We ran r2SCAN+rVV10 on a Cr (110) contact to 1L ZrS3 (remark: the sheet didn't stay whole) and found that its unrelaxed work of separation is 5.26 J/m², its spacing is 1.76 Å, its work function of the contact is 5.05 eV and its change of vacuum level on adding the sheet is -0.402 eV.

We ran HSE on Bi2CaSe4 [P2/m] and found that its formation energy is -0.85 eV/atom.

We ran HISS on LiO6Si2V(1 1 0) [C2/c] (t_film = 12.5 Å) and found that its net magnetic moment is 0.20 μB/atom.

We ran r²SCAN on Zn2Al [I4/mmm] and found that its volume is 14.9 Å³/atom.

When NaPSr [P-62m] is calculated with HSE06@PBE, the computed smallest direct gap is 2.143 eV.

We ran r²SCAN on AlH6Li3 [R-3] (T = 300 K) and found that its median free path (heat carriers) is 29 nm, its median speed (heat carriers) is 5.1 km/s and its median lifetime (heat carriers) is 4.8 ps.

When CdHf2Mg2Zn3 [Fmmm] is calculated with r²SCAN, the mean distance from Cd to its 14 nearest neighbours is 3.063 Å.

When In2Pd3Ti [Cmmm] is calculated with r²SCAN, the colour CIELAB (L*) is 78, the colour CIELAB (a*) is -1, the colour CIELAB (b*) is 0.00 and the colour CIELAB (C*) is 1.

We ran r2SCAN+rVV10 and r2SCAN on CaSSb2Sr3 [Immm] and found that its electron Frohlich coupling is 1.85, its electron polaron binding is 28 meV, its electron polaron mass is 0.45 m_e, its hole Frohlich coupling is 2.71, its hole polaron binding is 41 meV and its mean longitudinal polar phonon is 15 meV.

We ran HSE06 + spin-orbit coupling on valence-band holes in F3InMg [C2/m] and found that its Seebeck coefficient at 600 K (doping 1e+18 per cm³) is 727 μV/K, its Seebeck coefficient at 600 K (doping 1e+19 per cm³) is 529 μV/K and its Seebeck coefficient at 600 K (doping 1e+20 per cm³) is 332 μV/K.

We ran LAK on CInTiW [P63mc] and found that its density of states within about 0.2 eV of the Fermi level is 0.401 states/eV per atom.

We ran r2SCAN+rVV10 on In2Nb2S6Ta [R32] and found that its nearest neighbours (Nb–S) is 2.48 Å, its nearest neighbours (Ta–S) is 2.48 Å and its nearest neighbours (In–S) is 2.85 Å.

When Bi2CaO6Sn [R3] (uniaxial strain ε = +1% along [11-20]) is calculated with r²SCAN, the energy relative to the unstrained cell is -2.265 meV/atom and the uniaxial stress, positive in tension is -1.087 GPa.

When BeP16Sr16Zn7 [P1] is calculated with r²SCAN, the formation energy is -1.11 eV/atom.

When the (110) surface of YbPdBi [F-43m] (ending in YbPdBi over YbPdBi) is calculated with r2SCAN+rVV10, the outer atoms move out from slab middle (Yb) is -0.03 Å, the outer atoms move out from slab middle (Pd) is -0.16 Å and the outer atoms move out from slab middle (Bi) is 0.09 Å.

We ran r²SCAN on Ba2PPd3 [Pmm2] and found that its unscreened plasma energy of free electrons is 3.14 eV, its least unscreened plasma energy over polarisations is 1.10 eV, its lowest plasmon is 9.50 eV, its sunlight absorbed by an opaque piece is 52 %, its daylight through a 10 nm film is 38 % and its width of hyperbolic range is 0.00 eV.

When Rh4NiPtAl6 [C2/m] is calculated with GGA-PBEsol, the density of states within about 0.4 eV of the Fermi level is 0.334 states/eV per atom, the shear modulus (Hill average) is 89.43 GPa, the Young's modulus (Hill average) is 233.9 GPa, the Poisson's ratio (Hill average) is 0.307, the longitudinal speed of sound in a polycrystal is 6.083 km/s and the transverse speed of sound in a polycrystal is 3.207 km/s.

We ran r²SCAN on EuLiO12P4 [C2/c] and found that its gap slope with pressure is 31.3 meV/GPa, its computed gap slope with log volume is -1.75 eV, its computed least direct gap slope with log volume is -1.76 eV, its log moment slope with log volume is 0.09 and its hydrostatic bulk modulus is 56.0 GPa.

We ran HSE06 + spin-orbit coupling on HgCdSe2 [Cm] and found that its undoped Seebeck coefficient (300 K) is -745 μV/K, its undoped Seebeck coefficient (600 K) is -362 μV/K and its undoped Seebeck coefficient (900 K) is -236 μV/K.

We ran r²SCAN on Se2Zr [P21/m] (T = 300 K) and found that its lattice thermal conductivity is 5.4 W/(m K), its isotopically pure lattice thermal conductivity is 5.5 W/(m K), its lattice thermal conductivity in 100 nm grains is 3.5 W/(m K), its lattice thermal diffusivity is 3.2 mm²/s, its isochoric heat capacity is 1.67 MJ/(m³ K) and its heat capacity weighted anharmonic linewidth percent of frequency is 1.2.

We ran r2SCAN+rVV10 on Nb2Se3 [P21/m] and found that its volume is 22.0 Å³/atom. As measured, it has a volume of 20.02 Å³/atom (diffraction).

We ran HSE on Ti_Ge in non-crystalline Ge33.33O66.67 (site average) (remark: this method failed its lab check; a learned potential made the glass; only 3 of 6 sites gave a value) and found that its effective correlation energy U (charge -1) is -0.17 eV.

We ran r²SCAN on Co3Zr7 [P63mc] and found that its volume is 19.2 Å³/atom.

We ran PET-OMat-S (machine-learned potential) on V6CuAg3 [Amm2] and found that its bulk modulus is 131 GPa.

When BiKMo2O8 [P-3m1] is calculated with r2SCAN shifted to the HSE06 gap, the onset of direct absorption at 1 per μm is 4.64 eV, the computed onset above band gap is 0.07 eV, the onset of direct absorption at 10 per μm is 4.67 eV, the direct absorption at 589 nm is 0.00 per μm and the efficiency of an ideal solar cell 0.5 μm thick by direct absorption is 0.0 %.

When BInO2 [P41] is calculated with r²SCAN, the computed band gap is 1.67 eV.

We ran r2SCAN+rVV10 on MgZnSe2 [Pna21] (at 300 K) and found that its cubic forces at classical thermal displacements percent of harmonic is 22, its four phonon percent of heat carrying phonons scattering is 15 and its tunnelling percent of conductivity is 1.

We ran r²SCAN on AlAu2Zn [C2/m] and found that its computed band gap is 0.00 eV.

We ran r2SCAN+rVV10 on S2Sn(11-23) [P63/mmc] (remark: perhaps lowered by a distortion) and found that its surface energy is 0.30 J/m2.

We ran r2SCAN+rVV10 on MnTaV [Imma] and found that its density is 11.26 g/cm³, its cohesive energy is 5.72 eV/atom and its states at Fermi level is 0.511 per eV per atom.

We ran r²SCAN on Pt2TaV [Cmmm] and found that its formation energy is -0.66 eV/atom.

We ran r²SCAN on Ca2CuInP2 [P-6m2] and found that its computed band gap is 0.00 eV.